First-principles data

At the LAK level, YAg2Sn (space group Fm-3m) shows a lowest optical phonon at the zone centre (negative if imaginary) of 76.69 cm⁻¹. At the VASP (PBE+U) level, the Be dopant in Al18Ga14In4N36 shows a level above the valence edge of 0.8041 eV, a barrier to hole capture of 0.00102 eV, a log10 of the hole capture coefficient of -4.87 cm³/s and a DLTS peak temperature of 326 K. According to r2SCAN, CaPbTi2O6 (space group R3, No. 146) has a magnetic moment of 0.0 μB per atom. At the r2SCAN level, ZrAs (space group P6_3/mmc, No. 194) shows a volume of 21 Å³ per atom. At the r2SCAN level, K2S2O7 (space group P1, No. 1) shows a volume of 16 Å³ per atom. Experiment gives K2S2O7 (C2/c) a volume of 14.95 Å³/atom (diffraction). At the r2SCAN+rVV10 level, Ba5CaC12O12N12 (space group R32, No. 155) shows a magnetic moment of 0.0 μB per atom. According to r2SCAN, α-Pt2Si has a bulk modulus of 228 GPa. According to PBE+D3(BJ), a nanosheet of 2H-TaS2 (1L) has a cleavage energy of 0.5 J/m². At the HSE06 level, Li2GeS3 (space group Cmc2_1, No. 36) shows a computed band gap of 3.5 eV. At the HSE06@PBE level, halite (NaCl) shows a computed band gap of 6.5 eV. Experiment gives it a band gap of 8.5 eV (NaCl structure, approximate value). According to r2SCAN, alpha-RbN3 (space group I4/mcm, No. 140) has a density of 2.84 g/cm³, an energy above competing phases of -19 meV/atom and a cohesive energy of 3.96 eV/atom. Measurements on RbN3 (I4/mcm) find a density of 2.787 g/cm³ (tetragonal F5_2). At the evGW0 from PBE level, double perovskite NaBa2ReO6 shows a least direct gap by evGW0 of 3.97 eV. At the PBE level, MgGa (space group P4/mmm, No. 123) shows a density of 4.06 g/cm³, an energy above competing phases of 17 meV/atom, a cohesive energy of 2.20 eV/atom and a states at Fermi level of 0.36 per eV per atom. According to HSE06, KCuZnTe2 (space group I-4m2, No. 119) has a computed band gap of 1.9 eV. According to HSE06@PBE, ordered KCl0.5Br0.5 (space group R-3m, No. 166) (at the lattice parameters of Tl2ClBr) has a computed band gap of 5.7 eV. At the PBEsol level, Ca3Sb2 (space group P-3m1, No. 164) shows a computed band gap of 0.3 eV.